{"formula": "NbMoSeS2", "sg": "#11", "case": "compare: mixture", "xc": "PBEsol against the same mixture", "E(compound) − E(competing-phase mixture) in PBEsol [meV/atom]": 44}
{"formula": "antifluorite Rb2S", "sg": "#225", "case": "+1.5% uniaxial deformation along [001]", "xc": "PW91", "V/N [Å^3/atom]": 39.8, "experiment": "unstrained Rb2S (Fm-3m): volume = 37.31 Å³/atom (diffraction)"}